DFT results

Cs3PCl6 [P2_1/c] by r2SCAN+rVV10 -> distance between the nearest phosphorus and chlorine atoms 2.42 Å, distance between the nearest cesium and chlorine atoms 3.27 Å
Zr3Ag3Cu2 [P-62m] by PBEsol -> computed band gap 0.00 eV
quadruple perovskite Cs4Bi2CdCl12 by HSE06 -> computed band gap 3.86 eV [measured: optical gap 3.2 eV (powder, diffuse reflectance)]
La2AlGe2 [C2/c] by r2SCAN -> distance between the nearest aluminum and germanium atoms 2.67 Å, distance between the nearest lanthanum and germanium atoms 3.20 Å
Ca3AgZn2 [P4/mmm] by r2SCAN -> distance between the nearest calcium and zinc atoms 3.16 Å, distance between the nearest calcium and silver atoms 3.20 Å
Cs2TcF6 [P-3m1], V_F (q = 0) center, 27-atom cell, chemical potentials of the pure elements by PET-MAD-S 1.6 (machine-learned potential) -> formation energy E_f 4.64 eV
C6H6N4S2 [P2_1/c] by r2SCAN+rVV10 -> density of states effective mass for electrons 7.7 m_0, effective DOS N_c (T = 300 K) 5.3e+20 cm⁻³, CB1–CB2 separation 0.00 eV, hole effective mass 3.8 m_0, hole density-of-states effective mass 5.5 m_0, N_v at 300 K 3.2e+20 cm⁻³
TaRhGe [Pnma] by r2SCAN -> Ta 5d PDOS at E_F (states/eV/Ta atom) 0.24, Rh 4d PDOS at E_F (states/eV/Rh atom) 0.21, Ge 4s PDOS at E_F (states/eV/Ge atom) 0.002, Ge 4p PDOS at E_F (states/eV/Ge atom) 0.039
GeSi3 [P-4m2], interstitial H by r2SCAN with HSE06 band edges -> ZPL of the conduction-band-to-defect transition (initial charge state 0) 0.67 eV, d_FC (electron capture, initial charge state 0) 1.15 eV
La3Mg3PtIn2 [P-62m] by r2SCAN -> real part of the dielectric function at 633 nm -0.87, ε_2 at 633 nm 21
TbCoSi3 [I4mm] by r2SCAN with spin–orbit coupling (remark: The undoped crystal's own electrons and holes change the coefficient by 10 μV/K or more up to 10²¹ per cm³ at 300 K, up to 10²¹ at 600 K and up to 10²¹ at 900 K, and the second set's often at heavier doping and lower temperature too. Those values, of which some even have their sign reversed, hang on the overlap, and on giving electrons and holes the same relaxation time) -> Seebeck tensor component S_aa at 300 K without doping 0 μV K⁻¹, Seebeck tensor component S_aa at 600 K without doping -4 μV K⁻¹, Seebeck tensor component S_aa at 900 K without doping -7 μV K⁻¹, Seebeck coefficient S_c of the undoped material at 300 K 6 μV K⁻¹, Seebeck coefficient S_c of the undoped material at 600 K 13 μV K⁻¹, Seebeck coefficient S_c of the undoped material at 900 K 18 μV K⁻¹
Na3CoO4 [Fmm2] by r2SCAN+U -> CBM effective mass 7.80 m_0